Calculated properties

According to r2SCAN, LiNbO3-type lithium metatantalate has an ε$_{s}$ of 37. When it is measured, the static permittivity is 47 (LiNbO3 type, single crystal). According to r2SCAN, Y2Si3O3N4 (space group P-421m) has an ε$_{s}$ of 13. At the r2SCAN+U and HSE06 level, the copper cobalt fluoride CuCo$_{2}$F$_{9}$ (space group C2) shows an ε$_{s}$ of 8. According to r2SCAN, the calcium zinc oxide CaZn$_{7}$O$_{8}$ (space group P3m1) has an ε$_{s}$ of 9. According to PBEsol, SiGeO$_{4}$ (space group P1) (biaxially strained by +0.5% in the (100) plane) has an ε$_{s}$ of 5. According to r2SCAN, wakefieldite (yttrium vanadate) has an ε$_{s}$ of 11. When it is measured, the static permittivity is 9.9 (polycrystal, microwave dielectric measurement). At the PBEsol level, the cesium potassium calcium phosphide CsKCa$_{2}$P$_{2}$ (space group P4mm) shows an ε$_{s}$ of 15. According to r2SCAN, Ba5(BO3)3Cl (space group C2221) has an ε$_{s}$ of 11. According to r2SCAN, the magnesium tantalum nitride Mg$_{2}$TaN$_{3}$ (space group Cmc2$_{1}$) has an ε$_{s}$ of 9. According to r2SCAN, the hafnium zirconium platinum antimonide HfZr$_{2}$Pt$_{4}$Sb$_{4}$ (space group I$\bar{4}$2m) has an ε$_{s}$ of 18. At the PBEsol level, NaCd2GaS4 (space group I-42m) shows an ε$_{s}$ of 9. According to r2SCAN and r2SCAN+rVV10, LiOH·H$_{2}$O (space group C2/m) has an ε$_{s}$ of 5. At the r2SCAN and r2SCAN+rVV10 level, ReO3F (space group P2/c) shows an ε$_{s}$ of 7. At the PBEsol level, PbN3Cl (space group P21/m) shows an ε$_{s}$ of 34. At the PBEsol level, vacancy-ordered double perovskite rubidium hexachlorotitanate(IV) (space group Fm$\bar{3}$m) shows an ε$_{s}$ of 8. At the PBEsol level, MgSnP$_{2}$O$_{8}$ (space group C2/m) shows an ε$_{s}$ of 9. At the PBEsol level, the strontium magnesium sulfide Sr$_{5}$MgS$_{6}$ (space group C2/m) shows an ε$_{s}$ of 16. At the PBEsol level, K2CdSnS4 (space group C2) (+1.6% uniaxial strain along [010], other dimensions held) shows an ε$_{s}$ of 10. According to r2SCAN and r2SCAN+rVV10, KTbS2 (space group R-3m) has an ε$_{s}$ of 11. According to r2SCAN and r2SCAN+rVV10, Pd(O$_{2}$)F$_{2}$ (space group P$\bar{1}$) has an ε$_{s}$ of 9. At the PBEsol+U level, K2NiF4-type La$_{2}$NiO$_{4}$ shows an ε$_{s}$ of 50. At the r2SCAN level, HfTiGe$_{2}$C$_{4}$ (space group P3m1) shows an ε$_{s}$ of 17. According to r2SCAN, NdHO (space group P4/nmm) has an ε$_{s}$ of 16. According to PBEsol, 4H-germanium carbide (-4.5% [0001] uniaxial strain, lateral dimensions fixed) has an ε$_{s}$ of 11. At the r2SCAN level, LaWBO$_{6}$ (space group P2$_{1}$) shows an ε$_{s}$ of 14. At the PBEsol level, the rubidium cadmium tin telluride Rb$_{2}$CdSnTe$_{4}$ (space group I$\bar{4}$2m) (remark: doubtful) shows an ε$_{s}$ of 11. At the r2SCAN+D3(BJ) level, Ba$_{3}$SiS$_{5}$ (space group I4/mcm) shows an ε$_{s}$ of 14. At the r2SCAN and r2SCAN+rVV10 level, ordered BaTe₀.₂₅Se₀.₂₅S₀.₅ (space group P2/m, No. 10) shows an ε$_{s}$ of 13. According to r2SCAN and r2SCAN+rVV10, Ba(AsF$_{6}$)$_{2}$ (barium hexafluoroarsenate) (space group P1) has an ε$_{s}$ of 5. According to r2SCAN, SbNO (space group Cc) (biaxially strained by +0.5% in the (001) plane) has an ε$_{s}$ of 7. At the PBEsol level, NaInSTe (space group Cc) shows an ε$_{s}$ of 10. At the PBEsol level, the potassium copper selenide KCuSe (space group Cmcm) shows an ε$_{s}$ of 6.